Simulation summary

Within HSE06 hybrid DFT, Rh₄TiAl₅ [#123] (in the Rh₄CuAl₅ lattice) is found to have a calculated band gap of 0.00 eV. K₂PuTa₂O₇ [#139] was studied in HSE06 hybrid DFT, where its calculated band gap equals 0.00 eV. Within r2SCAN meta-GGA, Co₂PtNiSi₂ [#115] is found to have a calculated band gap of 0.00 eV. In the lab, Ga2Te5 (I4/m) shows a smallest direct gap of 1.36 eV (film, optical absorption corrected for scattering). Ga2Te5 [Pnnm] was studied in HSE06 hybrid DFT, where its calculated band gap equals 1.48 eV. Within HSE06 hybrid DFT, AgGaAt₄ [#82] is found to have a calculated band gap of 2.27 eV. Ag₃Zn₅ [#65] was studied in r2SCAN meta-GGA, where its calculated band gap equals 0.00 eV. Within HSE06 hybrid DFT, Pd₄AgTe [#11] is found to have a calculated band gap of 0.00 eV. The (110) surface of HfRuSb [F-43m] (13.2 Å film) was studied in DFT (PBEsol), where its calculated band gap equals 0.00 eV. Experiment gives unstrained NbSe2 (trigonal prismatic polymorph) a band gap of 0 eV (a metal, no gap). 1T-NbSe2 [P-3m1] (+2.4% uniaxial strain along [11-20]) was studied in DFT-LDA, where its calculated band gap equals 0.00 eV. Within r2SCAN meta-GGA, Zr₆InC [#148] is found to have a calculated band gap of 0.00 eV. Experiment gives BP (F-43m) a band gap of 2.2 eV (powder, optical spectroscopy). c-BP (start: r²SCAN) was studied in GW (G0W0@r²SCAN), where its calculated band gap equals 2.14 eV. Rh₃SbTe₂ [#194] was studied in r²SCAN+rVV10, where its calculated band gap equals 0.00 eV. Measurements on unstrained CdTiO3 (Pnma) find a band gap of 2.8 eV (powder, diffuse reflectance). Within HSE06 hybrid DFT, CdTiO3 [Pnma] (+1.6% uniaxial strain along [001]) is found to have a calculated band gap of 3.67 eV. Within HSE06 hybrid DFT, Ga2NP [R3m] (+3% biaxial strain in the (0001) plane) is found to have a calculated band gap of 0.00 eV. Experiment gives unstrained GaSe (R3m) a band gap of 2.1 eV (Photoluminescence). gamma-GaSe [#160] (ε = +2.4% along [11̄00], all other strain components zero) was studied in SOGGA, where its calculated band gap equals 0.68 eV. Within revTPSS, W₂SeTe₃ [#6] ((001)-plane biaxial strain: +0.75%) is found to have a calculated band gap of 0.00 eV. Within HSE06 hybrid DFT, Sr2MnRuO6 [I4/m] is found to have a calculated band gap of 0.70 eV. As measured, SrFeO3 (Pm-3m) has a band gap of 0.0 eV (film, ellipsometry). Within HSE06 hybrid DFT, cubic perovskite SrFeO3 [Pm-3m] (+1.5% biaxial strain in the (110) plane) is found to have a calculated band gap of 0.00 eV. Within HSE12s, AlB₃N₃As [#6] is found to have a calculated band gap of 0.00 eV. Within HSE06 hybrid DFT, MnGeSe₄ [#10] is found to have a calculated band gap of 0.00 eV. Within HSE06 hybrid DFT, C₈H₁₁N₇O₅ [#2] is found to have a calculated band gap of 3.43 eV. Within HSE06 hybrid DFT, PuPO₄ [#14] is found to have a calculated band gap of 3.49 eV. Within HSE06 hybrid DFT, Hf₃Ni₃Sb₄ [#220] is found to have a calculated band gap of 0.77 eV. Within HSE06 hybrid DFT, MnN2Se2 [C2/m] (spins 120° spiral) is found to have a calculated band gap of 0.00 eV. Within HSE06 hybrid DFT, CoNiCu₆ [#65] is found to have a calculated band gap of 0.00 eV. The (100) facet of MgMnCu₂S₄ [#121] (8.0 Å slab) was studied in DFT (PBEsol) (remark: doubtful: the gap is so narrow that the bands may be crossed or inverted), where its calculated band gap equals 0.06 eV. Rb₂CeS₂Cl₂ [#139] was studied in HSE06 hybrid DFT, where its calculated band gap equals 1.45 eV. Co2Rh5Pt [I4/mmm] was studied in MS-PBEl, where its calculated band gap equals 0.00 eV. C₂₄H₁₂N₂S₂ [#2] was studied in r²SCAN+rVV10, where its calculated band gap equals 1.61 eV. Within HSE06 hybrid DFT, NaLi₂MoF₆ [#148] (under uniaxial strain of -1.5% in the [0001] direction) is found to have a calculated band gap of 4.56 eV. Within GW (G0W0@r²SCAN), ZnAlON [#29] is found to have a calculated band gap of 4.35 eV. Within HSE06 hybrid DFT, RbLiZnO2 [I-4m2] is found to have a calculated band gap of 3.93 eV.